Simulation summary

Q: What does PET-OMat-S (machine-learned potential) give for MoTi3Ge2 (space group P-3m1, #164) (remark: without LO-TO splitting)?
A: The highest optical phonon frequency at Γ is 303 cm⁻¹.

Q: What does r²SCAN give for Al2BeTe3Se (space group P1, #1) (+3% uniaxial strain along [100], other dimensions held) (remark: without LO-TO splitting)?
A: The highest optical phonon frequency at Γ is 439 cm⁻¹.

Task: estimate the GGA-PBEsol result for URbO3Cl (space group P21/m, #11) (remark: without LO-TO splitting).
Answer: highest optical phonon frequency at Γ 820 cm⁻¹

Q: What does DFT-LDA give for SrGe2S3 (space group P-3m1, #164) (remark: without LO-TO splitting)?
A: The highest optical phonon frequency at Γ is 279 cm⁻¹.

Q: What does DFT-LDA give for Cu3AsSe4 (space group P-43m, #215) (remark: without LO-TO splitting)?
A: The highest optical phonon frequency at Γ is 228 cm⁻¹.

Task: estimate the GGA-PBEsol result for Ga3CuSb2Se2 (space group P-4m2, #115) (remark: without LO-TO splitting).
Answer: highest optical phonon frequency at Γ 238 cm⁻¹

Q: What does PET-OMAD-S (machine-learned potential) give for Mg5CaSb4 (space group P-3m1, #164) (remark: without LO-TO splitting)?
A: The highest optical phonon frequency at Γ is 244 cm⁻¹.

Task: estimate the GGA-PBEsol result for Cd6Se5Te (space group P31m, #157) (remark: without LO-TO splitting).
Answer: highest optical phonon frequency at Γ 192 cm⁻¹

Task: estimate the GGA-PBEsol result for ZnAgCaSi2 (space group I-4m2, #119) (+1.5% biaxial strain in the (001) plane) (remark: without LO-TO splitting).
Answer: highest optical phonon frequency at Γ 456 cm⁻¹

In experiments on ZnS (F-43m), the highest zone-centre phonon is 278 cm⁻¹ (at 16 K, by Raman scattering).
Task: estimate the r²SCAN result for 15R-ZnS (space group R3m) (remark: without LO-TO splitting).
Answer: highest optical phonon frequency at Γ 341 cm⁻¹

Q: What does PET-OMAD-S (machine-learned potential) give for Al4SiC4 (space group P63mc) (-0.75% biaxial strain in the (0001) plane) (remark: without LO-TO splitting)?
A: The highest optical phonon frequency at Γ is 862 cm⁻¹.

Q: What does r²SCAN give for Co3NbSi4 (space group R3, #146) (remark: without LO-TO splitting)?
A: The highest optical phonon frequency at Γ is 438 cm⁻¹.

In experiments on PtS2 (P-3m1), the highest zone-centre phonon is 343 cm⁻¹ (film, Raman).
Q: What does r²SCAN+rVV10 give for 1T-PtS2 (space group P-3m1) (remark: without LO-TO splitting)?
A: The highest optical phonon frequency at Γ is 344 cm⁻¹.

Q: What does r²SCAN give for TlBe2BO3F2 (space group R32, #155) (remark: without LO-TO splitting)?
A: The highest optical phonon frequency at Γ is 1306 cm⁻¹.

Task: estimate the r²SCAN result for Ru2WNbTa2 (space group Cmmm, #65) (-3% uniaxial strain along [001]) (remark: without LO-TO splitting).
Answer: highest optical phonon frequency at Γ 244 cm⁻¹

Task: estimate the DFT-LDA result for CoMn2Si (space group I4/mmm, #139) (remark: without LO-TO splitting).
Answer: highest optical phonon frequency at Γ 378 cm⁻¹

Task: estimate the PET-OMAD-S (machine-learned potential) result for TaW3 (space group Immm) (-2% biaxial strain in the (001) plane) (remark: without LO-TO splitting).
Answer: highest optical phonon frequency at Γ 225 cm⁻¹

Q: What does r²SCAN+U give for Mn5LaSr4O13 (space group Pm, #6) (remark: without LO-TO splitting)?
A: The highest optical phonon frequency at Γ is 668 cm⁻¹.

Task: estimate the GGA-PBEsol result for Sn5SrTe6 (space group C2/m, #12) (remark: without LO-TO splitting).
Answer: highest optical phonon frequency at Γ 131 cm⁻¹

Task: estimate the GGA-PBEsol result for In2Al5As4P3 (space group R3m) (-0.5% biaxial strain in the (0001) plane) (remark: without LO-TO splitting).
Answer: highest optical phonon frequency at Γ 443 cm⁻¹

Task: estimate the DFT-LDA result for GaCl2Br (space group C2/m, #12) (remark: without LO-TO splitting).
Answer: highest optical phonon frequency at Γ 434 cm⁻¹

Task: estimate the rVV10 result for LiO2Cl (space group Cmcm, #63) (at 3 GPa) (remark: without LO-TO splitting).
Answer: highest optical phonon frequency at Γ 778 cm⁻¹

Q: What does MACE-MPA-0 (machine-learned potential) give for Mo5Sc (space group C2/m, #12) (at 3 GPa) (remark: without LO-TO splitting)?
A: The highest optical phonon frequency at Γ is 277 cm⁻¹.

Q: What does r²SCAN give for CdSiN2 (space group I-42d, #122) (at 8 GPa) (remark: without LO-TO splitting)?
A: The highest optical phonon frequency at Γ is 963 cm⁻¹.

Q: What does PET-OMAD-S (machine-learned potential) give for Au2La3 (space group R-3c, #167) (remark: without LO-TO splitting)?
A: The highest optical phonon frequency at Γ is 125 cm⁻¹.

Q: What does r²SCAN give for Y3Si3O10F (space group P21/c) (remark: without LO-TO splitting)?
A: The highest optical phonon frequency at Γ is 1053 cm⁻¹.

Q: What does GGA-PBEsol give for GaInAsP (space group P-4m2, #115) (remark: without LO-TO splitting)?
A: The highest optical phonon frequency at Γ is 339 cm⁻¹.

Task: estimate the PET-OMAD-S (machine-learned potential) result for Na2BeGeAs2 (space group P3m1) (remark: without LO-TO splitting).
Answer: highest optical phonon frequency at Γ 592 cm⁻¹

Task: estimate the HSE result for Ru2LaGe2 (space group I4/mmm, #139) (remark: without LO-TO splitting).
Answer: highest optical phonon frequency at Γ 296 cm⁻¹

Q: What does HSE06+D3(BJ) give for PN2Br5 (space group P1) (remark: without LO-TO splitting)?
A: The highest optical phonon frequency at Γ is 2465 cm⁻¹.

As measured, SiP (Cmc21) has a highest zone-centre phonon of 554 cm⁻¹ (polarised Raman).
Task: estimate the r²SCAN+rVV10 result for o-silicon monophosphide (remark: without LO-TO splitting).
Answer: highest optical phonon frequency at Γ 553 cm⁻¹

Task: estimate the DFT-LDA result for Au2MgZn (space group P4/mmm) (remark: without LO-TO splitting).
Answer: highest optical phonon frequency at Γ 275 cm⁻¹